Crystal & Space group & Method & Remark & ΔHf [eV per atom] & measured \\
\hline
LaCu13 & Fm-3c & r2SCAN+rVV10 & - & -0.07 & - \\
Y2CF2 & R-3m & r2SCAN+rVV10 & - & -2.65 & - \\
Re2N & P63/mmc & r2SCAN & - & -0.05 & Re2N (phase not stated): formation enthalpy 1 kcal/mol (298 K) \\
TiNb2N3 & P-6m2 & PBE & - & -1.25 & - \\
Ba2HfTe2Se2 & Pbam & r2SCAN+rVV10 & - & -1.83 & - \\
LiCuF4 & P21/c & r2SCAN & - & -2.13 & - \\
KCrOF4 & I4 & r2SCAN+U & - & -2.55 & - \\
CaCdF4 & R-3m & r2SCAN & - & -3.37 & - \\
L12 NbZn3 & Pm-3m & PBEsol & - & -0.17 & - \\
Si4P3H7 & R3 & r2SCAN & - & -0.05 & - \\
BeZn2S3 & P3m1 & PBEsol & - & -0.87 & - \\
PtSBr2 & P-4m2 & PBE & - & -0.31 & - \\
SrCuSeF & P4/nmm & r2SCAN & - & -2.26 & - \\
NaCu2S2 & Pnnm & r2SCAN+rVV10 & - & -0.58 & - \\
ordered Mo0.5W0.5C & P-3m1 & PW91 & doubtful: it includes the strain energy of another functional's geometry & -0.03 & - \\
Zr2CrB2 & P4/mbm & LDA & not the ground state; doubtful: it includes the strain energy of another functional's geometry & -0.50 & - \\
TiPtGa & P63/mmc & PBE & - & -0.82 & - \\
CaCd2Sb2 & P-3m1 & PET-OMAD-S (machine-learned potential) & - & -0.46 & - \\
lithium trisilicate (Li2Si3O7) & Aem2 & r2SCAN+rVV10 & - & -2.90 & - \\
In3N2P & P3m1 & PBEsol & - & 0.08 & - \\
NaScIn2Cl6 & Fm-3m & r2SCAN+rVV10 & - & -1.83 & - \\
MgCo3O6 & C2/m & r2SCAN+U & - & -1.48 & - \\
ZrFeIr4 & I4/mmm & r2SCAN & - & -0.57 & - \\
alpha-GeTe & R3m & SCAN & - & -0.05 & formation enthalpy -49.5 kJ/mol, or -0.2565 eV/atom (powder, 298 K) \\